Nowotny–Juza lithium zinc phosphide
functional: r2SCAN
remark: signs depend on the cell's orientation
Pockels coefficient (r41): 3.77 pm/V

YCo2P2 (No. 129), (100) facet, 5.8 Å film
functional: PBEsol
density of states within about 0.2 eV of the Fermi level: 0.954 states/eV per atom
largest spin moment on one atom: 0.000 μB
spin polarisation near the Fermi level: -7.56 %

LaGdNi4In2 (No. 25)
functional: r2SCAN
net moment: 0.89 μB per atom

AlCo2Cu4 (No. 1)
functional: MACE-MPA-0 (machine-learned potential)
shear modulus (Hill average): 57.93 GPa
Young's modulus (Hill average): 153.1 GPa
Poisson's ratio (Hill average): 0.321
longitudinal speed of sound in a polycrystal: 5.229 km/s
transverse speed of sound in a polycrystal: 2.685 km/s
elastic Debye temperature: 393.5 K

Ni3N2 (R-3c)
functional: HSE06
theoretical band gap: 0.00 eV

Sr2BiBr (No. 166)
functional: PET-OMat-S (machine-learned potential)
shear modulus (Hill average): 10.27 GPa
Young's modulus (Hill average): 26.19 GPa
elastic constant C11: 40.32 GPa
elastic constant C12: 15.11 GPa
elastic constant C13: 11.92 GPa
elastic constant C33: 23.34 GPa

Ta6GaAl (R-3)
functional: r2SCAN
electrons per atom (filled shells, Al 3p): 2.4
band centre from the Fermi level (filled shells, Al 3p): -2.95 eV

La2YSn (No. 123)
functional: r2SCAN
bulk modulus: 47 GPa

C14H18F2N6O6 (No. 2)
functional: r2SCAN+rVV10
mean Bader basin volume (C): 7.1 Å³
mean Bader basin volume (H): 4.5 Å³
mean Bader basin volume (O): 16.6 Å³
mean Bader basin volume (N): 14.4 Å³
mean Bader basin volume (F): 15.2 Å³

BaGe2O5 (barium digermanate) (No. 64), Er replacing Ba, in the growth that favours it most
functional: r2SCAN with HSE06 band edges
remark: further charges may be stable
formation energy with Fermi level in mid gap: 0.68 eV

Ca3Ni4As4 (No. 71)
functional: r2SCAN
absorption of a small sphere in water (400 to 700 nm): 25 μm²/μm³
absorption of a small sphere in water (700 to 1350 nm): 8.1 μm²/μm³

SiSeS (Ima2), electrons
functional: HSE06 + SOC
Seebeck coefficient at 600 K (doping 1e+18 per cm³): -587 μV/K
Seebeck coefficient at 600 K (doping 1e+19 per cm³): -389 μV/K
Seebeck coefficient at 600 K (doping 1e+20 per cm³): -199 μV/K
Seebeck coefficient at 600 K (doping 1e+21 per cm³): -66 μV/K

Cr19S30 (No. 2)
functional: HSE06
theoretical band gap: 0.00 eV

Au2AsP2 (C2/m)
functional: r2SCAN + SOC
remark: The undoped crystal's own electrons and holes change the coefficient by 10 μV/K or more up to 10²⁰ per cm³ at 300 K, up to 10²⁰ at 600 K and up to 10²⁰ at 900 K, and the second set's often at heavier doping and lower temperature too. Those values, of which some even have their sign reversed, hang on the overlap, and on giving electrons and holes the same relaxation time. r2SCAN can close a real gap. HSE06 gives these bands no gap
undoped conductivity over relaxation time (best conducting, 300 K): 22 ×10¹⁸ per Ω m s
undoped conductivity over relaxation time (best conducting, 600 K): 26 ×10¹⁸ per Ω m s
undoped conductivity over relaxation time (best conducting, 900 K): 33 ×10¹⁸ per Ω m s
undoped conductivity over relaxation time (second, 300 K): 5.0 ×10¹⁸ per Ω m s
undoped conductivity over relaxation time (second, 600 K): 6.3 ×10¹⁸ per Ω m s
undoped conductivity over relaxation time (second, 900 K): 8.8 ×10¹⁸ per Ω m s

cubic double perovskite NaBa2OsO6
functional: r2SCAN
highest NQR line (O): 0.418 MHz

C15 Laves phase BaPd2 (No. 227), hole transport
functional: HSE06 + SOC
Seebeck coefficient at 900 K (doping 1e+18 per cm³): -43 μV/K
Seebeck coefficient at 900 K (doping 1e+19 per cm³): -42 μV/K
Seebeck coefficient at 900 K (doping 1e+20 per cm³): -38 μV/K
Seebeck coefficient at 900 K (doping 1e+21 per cm³): 20 μV/K

Ba2AgZn (No. 123)
functional: r2SCAN
volume: 34.0 Å³ per atom

I4/mmm CsAuCl3(100)/Pnma antimony trisulfide (100)
functional: r2SCAN+rVV10 with HSE06 band edges
valence offset (film less substrate): -0.36 eV
conduction offset (film less substrate): -1.31 eV

La2AuTe (No. 63)
functional: r2SCAN+rVV10
field gradient Vzz (Te): -2.40 ×10²¹ V/m²
field gradient's asymmetry (Te): 0.62

NdGa3(BO3)4 (R32)
functional: r2SCAN+rVV10
density: 5.03 g/cm³
energy above competing phases: 11 meV/atom

La6In2Ga (No. 189)
functional: r2SCAN
site moments (In): -0.12 μB
site moments (Ga): -0.10 μB

ZrTa4Nb5 (P4/mmm)
functional: r2SCAN
absorption of a small sphere in water (400 to 700 nm): 17 μm²/μm³
absorption of a small sphere in water (700 to 1350 nm): 3.7 μm²/μm³

MgTiRhAl (F-43m)
functional: r2SCAN
strongest infrared line: 181 cm-1
strongest infrared line's intensity: 2127 km/mol
total infrared intensity: 2136 km/mol
highest polar longitudinal frequency: 369 cm-1

La2Se5 (No. 63)
functional: r2SCAN+rVV10
unscreened plasma energy of free electrons: 5.79 eV
least unscreened plasma energy over polarisations: 0.06 eV
lowest plasmon: 2.59 eV
width of clear window above plasmon: 0.00 eV
plasmonic quality −ε1/ε2 at 633 nm: 1.3
sunlight absorbed by an opaque piece: 42 %

Y4RuIn2 (No. 12)
functional: r2SCAN
states at the Fermi level per eV per atom of its element (Y 4d): 0.89
states at the Fermi level per eV per atom of its element (Ru 4d): 0.26
states at the Fermi level per eV per atom of its element (In 5s): 0.037
states at the Fermi level per eV per atom of its element (In 5p): 0.45

Ca5Al2Si2N8 (No. 60)
functional: r2SCAN
rms displacement along one axis at 0 K (Ca): 0.048 Å
rms displacement along one axis at 0 K (Al): 0.042 Å
rms displacement along one axis at 0 K (Si): 0.040 Å
rms displacement along one axis at 0 K (N): 0.055 Å

BaTeS3 (Pnma), Co on Te's site
functional: r2SCAN+rVV10 with HSE06 band edges
transition level above valence band (+3/+2): 0.22 eV
transition level below conduction band (+3/+2): 2.46 eV
transition level above valence band (+2/+1): 0.68 eV
transition level below conduction band (+2/+1): 2.00 eV
transition level above valence band (+1/0): 0.79 eV
transition level below conduction band (+1/0): 1.89 eV

Sc2SeO6 (No. 150), at 300 K
functional: r2SCAN
frequency below which heat is carried in 100 nm grains (50%): 84 cm-1
frequency below which heat is carried in 100 nm grains (90%): 214 cm-1

YRhGa (No. 62), (100) facet, Y termination above Ga
functional: r2SCAN
tensile surface stress averaged over directions: 1.8 N/m

C6H8ClNO3 (No. 14)
functional: r2SCAN+rVV10
volume: 10.0 Å³ per atom
observed: volume = 10.65 Å³/atom (298 K, diffraction)

Ba4Ir (No. 43)
functional: r2SCAN
net spin moment (with spin-orbit coupling): 0.69 μB per formula unit

Cs3Te22 (I4/m)
functional: r2SCAN+rVV10
volume: 37.4 Å³ per atom